{"formula": "IrPd3", "sg": "Pm-3m", "case": "on the lattice of IrRh3", "xc": "PBEsol+DMFT", "Sommerfeld coefficient γ [mJ/(mol K²)]": 10.848}
{"formula": "Li2SrSiO4", "sg": "P3121", "xc": "r2SCAN", "Cv (T = 50 K) [J/(mol K)]": 14.4, "Cv (T = 100 K) [J/(mol K)]": 48.0, "Cv (T = 200 K) [J/(mol K)]": 104.8, "Cv (T = 298 K) [J/(mol K)]": 139.2, "Cv (T = 600 K) [J/(mol K)]": 179.2, "Cv (T = 1000 K) [J/(mol K)]": 191.2}
{"formula": "PdAsO4", "sg": "I41md", "case": "(110) surface, 6.9 Å film", "xc": "PBEsol+DMFT", "Sommerfeld coefficient γ [mJ/(mol K²)]": 25.644}
{"formula": "Sr2AuBi", "sg": "Fm-3m", "xc": "a learned potential, quasi-harmonic to first order, at constant pressure, on a structure that the potential relaxed and DFT didn't", "molar heat capacity Cp at 300 K using a machine-learning force field [J/(mol K)]": 101.2}
{"formula": "ScRh3Ge2", "sg": "P63/mmc", "xc": "r2SCAN", "energy above hull (E_hull) [meV atom⁻¹]": 9, "cohesive energy of the solid [eV per atom]": 5.52, "N(EF) [per eV per atom]": 0.32, "unrenormalised electronic heat capacity coefficient [mJ/(mol K²)]": 4.50, "calculated density [g/cm3]": 9.12}
{"formula": "Mn6Si5", "sg": "Ibam", "xc": "r2SCAN", "energy above hull (E_hull) [meV atom⁻¹]": 8, "cohesive energy of the solid [eV per atom]": 4.22, "N(EF) [per eV per atom]": 0.31, "unrenormalised electronic heat capacity coefficient [mJ/(mol K²)]": 8.0, "calculated density [g/cm3]": 5.76}
{"formula": "Sr2MgAg3Zn4", "sg": "P-4m2", "xc": "r2SCAN", "energy above hull (E_hull) [meV atom⁻¹]": 65, "cohesive energy of the solid [eV per atom]": 2.17, "N(EF) [per eV per atom]": 0.56, "unrenormalised electronic heat capacity coefficient [mJ/(mol K²)]": 13.2, "calculated density [g/cm3]": 5.91}
{"formula": "LaMg2Ni3", "sg": "P6/mmm", "xc": "r2SCAN", "energy above hull (E_hull) [meV atom⁻¹]": 0.0, "cohesive energy of the solid [eV per atom]": 3.77, "N(EF) [per eV per atom]": 0.40, "unrenormalised electronic heat capacity coefficient [mJ/(mol K²)]": 5.70, "calculated density [g/cm3]": 5.62}
{"formula": "Ni3Zn5", "sg": "Cmmm", "xc": "r2SCAN", "energy above hull (E_hull) [meV atom⁻¹]": 33, "cohesive energy of the solid [eV per atom]": 2.86, "N(EF) [per eV per atom]": 0.41, "unrenormalised electronic heat capacity coefficient [mJ/(mol K²)]": 7.76, "calculated density [g/cm3]": 8.63}
{"formula": "Hf2ZrCo", "sg": "Pnma", "xc": "r2SCAN", "energy above hull (E_hull) [meV atom⁻¹]": 78, "cohesive energy of the solid [eV per atom]": 5.93, "N(EF) [per eV per atom]": 1.24, "unrenormalised electronic heat capacity coefficient [mJ/(mol K²)]": 11.68, "calculated density [g/cm3]": 10.74, "formation energy per atom including spin-orbit coupling [eV per atom]": -0.147}
{"formula": "La2OS2", "sg": "P21/c", "xc": "r2SCAN", "Cv (T = 50 K) [J/(mol K)]": 30.0, "Cv (T = 100 K) [J/(mol K)]": 69.5, "Cv (T = 200 K) [J/(mol K)]": 103.0, "Cv (T = 298 K) [J/(mol K)]": 114.0, "Cv (T = 600 K) [J/(mol K)]": 122.0, "Cv (T = 1000 K) [J/(mol K)]": 123.5}
{"formula": "TaMnRu2", "sg": "P4/mmm", "xc": "r2SCAN", "energy above hull (E_hull) [meV atom⁻¹]": 15, "cohesive energy of the solid [eV per atom]": 6.32, "N(EF) [per eV per atom]": 0.43, "unrenormalised electronic heat capacity coefficient [mJ/(mol K²)]": 4.08, "calculated density [g/cm3]": 12.26, "formation energy per atom including spin-orbit coupling [eV per atom]": -0.385}
{"formula": "Co3CdN", "sg": "Pm-3m", "xc": "PBEsol+DMFT", "Sommerfeld coefficient γ [mJ/(mol K²)]": 63.95}
{"formula": "Ru3Ti2Al", "sg": "P-3m1", "xc": "PET-OMAD-S (machine-learned potential)", "mean linear expansion coefficient α at 300 K [ppm/K]": 7.801, "macroscopic Grüneisen parameter at 300 K": 1.767, "constant-pressure heat capacity (Cp) at 300 K [J/(mol K)]": 136.80, "298.15 K entropy [J/(mol K)]": 154.32}
{"formula": "LuNbO3", "sg": "Pbcm", "xc": "PET-MAD, harmonic, at constant volume, on a structure that the potential relaxed and DFT didn't", "MLIP harmonic CV(298 K) [J/(mol K)]": 97.0}
{"formula": "a-Zn0.46Ga0.32Sn0.22O1.38", "xc": "r²SCAN+rVV10", "remark": "a learned potential made the glass", "vibrational entropy S_vib at 300 K [k_B per atom]": 2.54, "zero-point energy (ZPE) [meV atom⁻¹]": 64.9}
{"formula": "η-Mn3N2", "sg": "I4/mmm", "xc": "r2SCAN", "energy above hull (E_hull) [meV atom⁻¹]": 0.0, "cohesive energy of the solid [eV per atom]": 4.44, "N(EF) [per eV per atom]": 0.28, "unrenormalised electronic heat capacity coefficient [mJ/(mol K²)]": 3.30, "calculated density [g/cm3]": 6.05}
{"formula": "CsBaPO4", "sg": "P21/m", "xc": "first-order quasi-harmonic phonons in HSE06 (with r²SCAN's k-mesh correction)", "average linear thermal expansion coefficient at 300 K (HSE06) [ppm/K]": 27.2, "Grüneisen γ (300 K, HSE06)": 1.43, "HSE06 thermal pressure coefficient at 300 K [MPa/K]": 2.10, "Reuss bound on the bulk modulus at 300 K calculated with the HSE06 hybrid functional [GPa]": 24.1, "Cp(300 K) from HSE06 [J/(mol K)]": 133.7, "HSE06 equilibrium volume at 300 K with phonon contributions [A^3/atom]": 21.26}
{"formula": "LuGaO3", "sg": "P63cm", "xc": "r2SCAN", "phonon entropy at 50 K [J/(mol K)]": 5.5, "phonon entropy at 100 K [J/(mol K)]": 23.0, "phonon entropy at 200 K [J/(mol K)]": 62.0, "phonon entropy at 298 K [J/(mol K)]": 97.0, "phonon entropy at 600 K [J/(mol K)]": 172.5, "phonon entropy at 1000 K [J/(mol K)]": 233.5}
{"formula": "SrGaSb", "sg": "Pnma", "xc": "r²SCAN+rVV10", "energy above hull (E_hull) [meV atom⁻¹]": 55, "cohesive energy of the solid [eV per atom]": 3.38, "N(EF) [per eV per atom]": 0.06, "unrenormalised electronic heat capacity coefficient [mJ/(mol K²)]": 0.39, "calculated density [g/cm3]": 5.12, "formation energy per atom including spin-orbit coupling [eV per atom]": -0.794}
{"formula": "amorphous B24Fe66Ta10 alloy", "xc": "r2SCAN", "remark": "a learned potential made the glass", "vibrational entropy S_vib at 300 K [k_B per atom]": 3.02, "zero-point energy (ZPE) [meV atom⁻¹]": 50.5}
{"formula": "Ba2Ir4GaGe4", "sg": "Cmcm", "xc": "r2SCAN", "energy above hull (E_hull) [meV atom⁻¹]": 5, "cohesive energy of the solid [eV per atom]": 5.29, "N(EF) [per eV per atom]": 0.32, "unrenormalised electronic heat capacity coefficient [mJ/(mol K²)]": 8.2, "calculated density [g/cm3]": 10.32, "formation energy per atom including spin-orbit coupling [eV per atom]": -0.648}
{"formula": "Ag2MnSnTe4", "sg": "I-42m", "xc": "r²SCAN+rVV10", "Cv (T = 50 K) [J/(mol K)]": 102.4, "Cv (T = 100 K) [J/(mol K)]": 159.2, "Cv (T = 200 K) [J/(mol K)]": 188.0, "Cv (T = 298 K) [J/(mol K)]": 193.6, "Cv (T = 600 K) [J/(mol K)]": 198.4, "Cv (T = 1000 K) [J/(mol K)]": 199.2}
{"formula": "Ta5Cr2", "sg": "R-3m", "case": "-1.5% biaxial strain in the (0001) plane", "xc": "PBEsol+DMFT", "Sommerfeld coefficient γ [mJ/(mol K²)]": 21.623}
{"formula": "TiWO3(001) slab", "sg": "C2/m", "case": "13.3 Å film", "xc": "PBEsol+DMFT", "Sommerfeld coefficient γ [mJ/(mol K²)]": 14.920}
{"formula": "MgNi4P2", "sg": "R-3m", "case": "(10-11) surface, 9.7 Å film", "xc": "PBEsol+DMFT", "Sommerfeld coefficient γ [mJ/(mol K²)]": 14.441}
{"formula": "TiPt2Se6", "sg": "P-3m1", "xc": "PBEsol+DMFT", "Sommerfeld coefficient γ [mJ/(mol K²)]": 4.653}
{"formula": "TiNb2Al9", "sg": "P-3m1", "xc": "PBEsol", "mean linear expansion coefficient α at 300 K [ppm/K]": 11.49, "macroscopic Grüneisen parameter at 300 K": 1.776, "constant-pressure heat capacity (Cp) at 300 K [J/(mol K)]": 275.4, "298.15 K entropy [J/(mol K)]": 293.5}
{"formula": "Au10In3 in which iron replaces 4 of 20 gold atoms", "xc": "r2SCAN", "remark": "it fails the test of stability", "relative volume change upon formation from the pure elements [%]": -5.11, "heat of formation [eV/atom]": -0.0547, "E(compound) − E(competing phases) [eV/atom]": 0.0763}
{"formula": "chalcopyrite CuGaS2", "xc": "PBEsol", "mean linear expansion coefficient α at 300 K [ppm/K]": 7.546, "macroscopic Grüneisen parameter at 300 K": 0.967, "constant-pressure heat capacity (Cp) at 300 K [J/(mol K)]": 90.12, "298.15 K entropy [J/(mol K)]": 117.52, "measured": "linear thermal expansion coefficient 8 10⁻⁶/K (chalcopyrite, 295 K, X-ray diffraction), heat capacity 89.2 J/(mol K) (single crystal)"}
{"formula": "Rb2PdPtO4", "sg": "Amm2", "case": "+2.4% biaxial strain in the (100) plane", "xc": "PBEsol+DMFT", "Sommerfeld coefficient γ [mJ/(mol K²)]": 31.488}
{"formula": "Cr2VSe4", "sg": "C2/m", "xc": "r2SCAN", "phonon entropy at 50 K [J/(mol K)]": 16.8, "phonon entropy at 100 K [J/(mol K)]": 65.8, "phonon entropy at 200 K [J/(mol K)]": 155.4, "phonon entropy at 298 K [J/(mol K)]": 218.4, "phonon entropy at 600 K [J/(mol K)]": 336.0, "phonon entropy at 1000 K [J/(mol K)]": 424.2}